First-principles data

When Lu2GaAl2N5 (#119) is calculated with PET-OMAD-S+D3(BJ) (machine-learned potential) (remark: without LO-TO splitting), the maximum zone-center phonon frequency (no LO-TO splitting) is 714 1/cm.
When BiSbSe2Te (#11) is calculated with HSE06+D3(BJ) (remark: without LO-TO splitting), the maximum zone-center phonon frequency (no LO-TO splitting) is 196 1/cm. As measured, BiSbSe2Te (alloy, R-3m) has a highest zone-centre phonon of 186.6 cm⁻¹ (5 K, Raman).
We ran r2SCAN meta-GGA on Au2Cu (#139) (remark: without LO-TO splitting) and found that its maximum zone-center phonon frequency (no LO-TO splitting) is 192 1/cm.
We ran DFT (PBEsol) on ordered Mg2Ta0.5Nb0.5N3 (#8) (at 7.5 GPa) (remark: without LO-TO splitting) and found that its maximum zone-center phonon frequency (no LO-TO splitting) is 836 1/cm.
We ran r2SCAN+U on Zn2MnV3O8 (#12) (remark: has imaginary modes; without LO-TO splitting) and found that its maximum zone-center phonon frequency (no LO-TO splitting) is 673 1/cm.
We ran DFT (PBEsol) on Na3LiAl4C4 (P-6m2) (remark: without LO-TO splitting) and found that its maximum zone-center phonon frequency (no LO-TO splitting) is 734 1/cm.
We ran r2SCAN meta-GGA on Ag5InF8 (#12) (remark: has imaginary modes; without LO-TO splitting) and found that its maximum zone-center phonon frequency (no LO-TO splitting) is 463 1/cm.
We ran r2SCAN meta-GGA on ordered ZrS1.75Te0.25 (#160) (remark: without LO-TO splitting) and found that its maximum zone-center phonon frequency (no LO-TO splitting) is 322 1/cm.